crystal & symmetry & case & theory & remark & result & lab value \\
\hline
3R-copper(I) gallium oxide & - & - & WC & - & volume 11.1 Å³/atom & volume = 11.32 Å³/atom (diffraction) \\
arsenic(III) selenide & - & isolated sheet & SCAN & - & electron affinity 4.38 eV & - \\
AlB2-type tantalum diboride & - & - & GGA-PBEsol & doubtful & resistivity at 300 K 9.5 μΩ cm & resistivity = 14 μΩ cm (295 K, handbook value) \\
As1 P1 Si1 Zn1 & R3m & (11$\bar{2}$0) facet, thickness t = 3.9 Å & PBE+D3 & - & surface electron affinity 4.42 eV & - \\
Ba1 In2 Te4 & I422 & element: Ba & PET-OMAD, harmonic (on a structure that the potential relaxed and DFT didn't) & - & lowest optical phonon at Γ (negative if imaginary) by a learned potential 32 cm⁻¹; highest phonon at Γ without the LO shift by a learned potential 188 cm⁻¹; lowest phonon among the waves that double the cell (negative if imaginary) by a learned potential 24 cm⁻¹; most imaginary phonon (negative, or 0 if there is none) by a learned potential 0 cm⁻¹; top of the phonon spectrum by a learned potential 189 cm⁻¹; mean phonon frequency by a learned potential 91 cm⁻¹ & - \\
La1 Na1 O6 Ru2 & R32 & - & r²SCAN & - & formation energy -1.93 eV/atom & - \\
O2 Rb1 Sm1 & R$\bar{3}$m & - & GGA-PBE & - & volume 18.6 Å³/atom & volume = 18.23 Å³/atom (diffraction) \\
Al3 Ir1 Sc2 & P6$_{3}$/mmc & - & r²SCAN & - & theoretical band gap 0.00 eV & - \\
10 µm of 3C-GaN, doped to 7e15 cm⁻³ & - & - & Golden-rule ionisation rates on PBE orbitals with energies corrected to HSE06 & - & holes' ionisation threshold 4.15 eV & - \\
AcI2 & P-3m1 & - & r2SCAN+rVV10 & the magnetic order is undecided & largest atomic moment 0.12 μB; magnetisation 0.04 T; size of the spin polarisation at Fermi level 17 %; lead of parallel spins over the best other order 2 meV per magnetic atom & - \\
Al2 Be3 Fe1 & R$\bar{3}$m & - & r²SCAN & - & magnetic moment 0.07 μB/atom & - \\
AlB2-type scandium diboride & - & - & r2SCAN+rVV10 & - & density of states within about 0.2 eV of the Fermi level 0.274 states/eV per atom; mean Fermi velocity 6.413 10⁵ m/s & - \\
rhombohedral CuI & R-3m & - & rev-vdW-DF2 & - & density 5.97 g/cm³ & CuI (marshite, F-43m): density = 5.63 g/cm³ \\
Ge2 Sc2 Se5 & P$\bar{3}$m1 & isolated sheet, 1L nanosheet & HSE & - & theoretical smallest direct gap 1.387 eV & - \\
N3 W1 Y1 & Pna2$_{1}$ & - & r²SCAN & - & magnetic moment 0.00 μB/atom & - \\
HfB2 & P6/mmm & on the lattice of TiB2 & GGA-PBEsol & - & mean distance to the nearest neighbour 1.948 Å; mean distance from the Hf site to its 12 nearest neighbours 2.360 Å & - \\
Br1 Sm1 Te1 & Pnma & - & r²SCAN & 4f moments left out & magnetic moment 0.00 μB/atom & - \\
Al1 Cu1 & P$\bar{6}$m2 & - & optB88-vdW & - & lowest optical phonon at the zone centre (negative if imaginary) 182.0 cm⁻¹ & - \\
Cd1 O2 Rb2 & Pbcn & - & r²SCAN & - & density 4.94 g/cm³; energy above competing phases -23 meV/atom; cohesive energy 2.90 eV/atom & - \\
Br2 Ca3 Fe2 O5 & I4/mmm & - & r2SCAN+rVV10 & - & density 4.22 g/cm³; energy above competing phases 1 meV/atom; cohesive energy 5.23 eV/atom & - \\
Li5 N4 Zr2 & P$\bar{3}$m1 & - & r²SCAN & - & density 4.37 g/cm³; energy above competing phases 168 meV/atom; cohesive energy 4.52 eV/atom; states at Fermi level 0.22 per eV per atom & - \\
hexagonal La2O3 & P-3m1 & - & r2SCAN, Reuss's bound at 300 K & - & Reuss bulk modulus at 300 K by r2SCAN 111 GPa & bulk modulus = 113 GPa (powder, high-pressure equation of state) \\
Nb3 Ni5 Sb5 & I$\bar{4}$m2 & - & GGA-PBE & - & magnetic moment 0.00 μB/atom & - \\
C1 N2 V2 W1 & P3m1 & - & GGA-PBEsol & doubtful & resistivity from phonons at 300 K (in the basal plane) 23.81 μΩ cm; resistivity from phonons at 300 K (along c) 71.41 μΩ cm; electron-phonon coupling constant λ 0.146; electrons' mean free path at 300 K 11.47 nm & - \\
lithium nitride hydride & I4$_{1}$/a & - & r2SCAN+rVV10 & - & volume 9.5 Å³/atom & volume = 9.79 Å³/atom (293 K, diffraction) \\
Ba1 I3 Li1 & Cmcm & - & r²SCAN & - & density 4.70 g/cm³; cohesive energy 3.28 eV/atom & - \\
gallium monosulfide & R$\bar{3}$m & isolated sheet, number of layers: 2 & PBE+D3(BJ) & - & cleavage energy 0.31 J/m2 & - \\
Au1 Hg1 Ra2 & Fm$\bar{3}$m & - & GGA-PBEsol & - & logarithmic mean energy of the phonons that couple 5.2 meV; London penetration depth without defects 50 nm; coherence length without defects 277 nm; spread of the superconducting gap over the Fermi surface 30 %; product of λ and the phonons' mean square energy 25 meV² & - \\
potassium fluoride & Fm$\bar{3}$m & - & HSE & - & theoretical band gap 8.36 eV & band gap = 11.0 eV (rock-salt, approximate) \\
palladium ditelluride & P$\bar{3}$m1 & - & GGA-PBE & - & density of states within about 0.2 eV of the Fermi level 0.491 states/eV per atom; mean Fermi velocity 6.356 10⁵ m/s & - \\
Ag1 K1 Te2 & I4/mmm & - & HSE & - & theoretical band gap 0.00 eV & - \\
Mg2 N3 Y1 Zn1 & P6$_{3}$/mmc & temperature: 300, mass of: Mg, mass: 65.4 & Boltzmann equation in r2SCAN, with Mg's mass set to 65.4 & - & mean lattice thermal conductivity at 300 K by the Boltzmann equation in r2SCAN, with one element's mass changed 11.10 W/(m K); lattice thermal conductivity in its best direction at 300 K by the Boltzmann equation in r2SCAN, with one element's mass changed 12.61 W/(m K); lattice thermal conductivity in its worst direction at 300 K by the Boltzmann equation in r2SCAN, with one element's mass changed 8.07 W/(m K); ratio of the best direction's lattice thermal conductivity to the worst's at 300 K by the Boltzmann equation in r2SCAN, with one element's mass changed 1.56; mean lattice thermal conductivity with one isotope of each element at 300 K by the Boltzmann equation in r2SCAN, with one element's mass changed 11.79 W/(m K); mean width of the phonons, as a share of their frequency, at 300 K by the Boltzmann equation in r2SCAN, with one element's mass changed 1.4 % & - \\